{"compound": "Li4Ho3TmS8", "space_group": "R-3m", "method": "r2SCAN meta-GGA", "E(VB) − E(VB−1) [eV]": 0.04}
{"compound": "Ge1 Hg2 P4 Pb1", "space_group": "I4̄, #82", "method": "Boltzmann equation in r2SCAN", "relative coherence contribution to the lattice thermal conductivity at room temperature (BTE, r2SCAN) [%]": 3.53, "mean phonon Γ/ω at room temperature (r2SCAN BTE) [%]": 1.52}
{"compound": "silver manganese telluride AgMn₂Te₄", "space_group": "Fd3̄m, #227", "method": "r2SCAN + SOC", "Mn orbital magnetic moment (spin quantization axis along a) [μB]": 0.041, "Te orbital magnetic moment (spin quantization axis along a) [μB]": 0.021}
{"compound": "ordered MgHf₀.₅Zr₀.₅N₂", "space_group": "P2/m, #10", "method": "r2SCAN meta-GGA", "bulk modulus B_0 [GPa]": 193}
{"compound": "ordered AgTe₀.₅Se₀.₅", "space_group": "Cm, #8", "method": "r2SCAN+rVV10", "N(E_F) including spin-orbit coupling [per eV per atom]": 0.19}
{"compound": "S5 Se1 Sr6", "space_group": "C2/m, #12", "system": "+2.25% biaxial (001) strain at constant perpendicular cell length", "method": "MACE-MPA-0 (machine-learned potential)", "remark": "without LO-TO splitting", "highest optical phonon frequency at Γ [1/cm]": 206}
{"compound": "Cd5Hg3S8", "space_group": "P3m1", "system": "P3m1 order with 12% unlike pairs", "method": "DFT (PBEsol)", "volume [Å3/atom]": 25.0}
{"compound": "barium strontium yttrium oxide BaSr₂Y₆O₁₂", "space_group": "P6̄, #174", "system": "(101̄0)-oriented surface, top layer O, then O and Sr, from the bulk band edges", "method": "HSE06 hybrid DFT", "surface ionization potential [eV]": 6.19}
{"compound": "As1 In1 S3", "space_group": "Pnma, #62", "system": "sulfur interstitial", "method": "r2SCAN+rVV10 with HSE06 band edges", "remark": "further charges may be stable", "E_ZPL (electron capture, initial charge +1) [eV]": 0.97, "E_rel (e⁻ capture at q = +1) [eV]": 0.33, "average phonon energy for electron capture in charge state +1 [meV]": 34, "Huang–Rhys factor S (lower bound, electron capture, q = +1)": 9.6, "classical electron capture barrier for charge state +1 [eV]": 0.32, "peak photon energy emitted if electron capture by the +1 charge state is radiative [eV]": 0.65}
{"compound": "(011) MnP-type RhSi surface", "system": "top layer Si, then Rh", "method": "r2SCAN meta-GGA", "surface energy γ [J/m2]": 1.58}
{"compound": "yellow-phase CsPbI₃", "method": "SCAN", "volume [Å3/atom]": 45.9, "lab value": "volume 47.46 Å³/atom (295 K, diffraction)"}
{"compound": "BaAuIn₅ intermetallic", "space_group": "P4/mmm, #123", "method": "r2SCAN meta-GGA", "ε″ (interband, 0.5 eV)": 79, "ε″ (interband, 0.75 eV)": 55, "ε″ (interband, 1 eV)": 46, "ε″ (interband, 1.25 eV)": 43, "ε″ (interband, 1.5 eV)": 38, "ε″ (interband, 2 eV)": 18}
{"compound": "tetragonal Na₃SbS₄", "method": "BEEF-vdW", "calculated band gap [eV]": 1.97}
{"compound": "As1 P3 Y5", "space_group": "Cm, #8", "method": "HSE06 hybrid DFT", "formation enthalpy [eV per atom]": -1.62}
{"compound": "Co5PtS8", "space_group": "F-43m", "method": "r2SCAN meta-GGA", "average on-site IFC (Co) [N/m]": 200, "average on-site IFC (Pt) [N/m]": 156, "average on-site IFC (S) [N/m]": 180}
{"compound": "CH₃CeO₇S", "space_group": "P4₃, #78", "method": "r2SCAN+U", "E_hull [meV/atom]": 42, "ρ [g/cc]": 3.46}
{"compound": "Cu2 Mn1 O8 P2", "space_group": "P1, #1", "method": "HSE06 hybrid DFT", "magnitude of the largest Mn magnetic moment within atomic spheres [μB]": 4.18, "magnitude of the largest Cu magnetic moment within atomic spheres [μB]": 0.79}
{"compound": "copper aluminum selenide CuAl₅Se₈", "space_group": "P4̄2m, #111", "system": "at a temperature of 600 K", "method": "r2SCAN meta-GGA", "50% quantile of the κ_L-weighted phonon frequency distribution [1/cm]": 36, "90% quantile of the κ_L-weighted phonon frequency distribution [1/cm]": 100}
{"compound": "cesium cerium iodide CsCeI₄", "space_group": "C2/c, #15", "method": "r2SCAN+U", "Ce–I nearest-neighbor distance [Å]": 3.27, "Cs–I nearest-neighbor distance [Å]": 3.88}
{"compound": "orthorhombic YSi(010) deposited on rhombohedral Sb(011̄5), lattice match 4", "method": "r2SCAN+rVV10", "work of separation [J/m2]": 1.33, "shortest nearest-neighbour distance across the interface [Å]": 2.60, "Φ(YSi) − Φ(Sb) [eV]": -1.62}
{"compound": "TaPd intermetallic", "space_group": "P4/nmm, #129", "system": "(110)-oriented surface, film thickness 9.3 Å", "method": "r2SCAN+SOC", "N(E) within ~0.2 eV of E_F [states/eV per atom]": 0.781}
{"compound": "C2/m Y2Si2O7(010) on Fm-3m ZrO2(111)", "method": "r2SCAN+rVV10 with HSE06 band edges", "VBO (Y₂Si₂O₇ relative to ZrO₂) [eV]": 0.349, "CBO (Y₂Si₂O₇ relative to ZrO₂) [eV]": 1.97}
{"compound": "LiTa3O8", "space_group": "C2/c", "method": "r2SCAN meta-GGA", "dimensionless Fröhlich hole–LO-phonon coupling strength": 3.6, "electron polaron coupling constant α": 2.7}
{"compound": "CsCl-type LuZn", "system": "-2.4% biaxial strain parallel to (001)", "method": "rev-vdW-DF2", "calculated band gap [eV]": 0.00}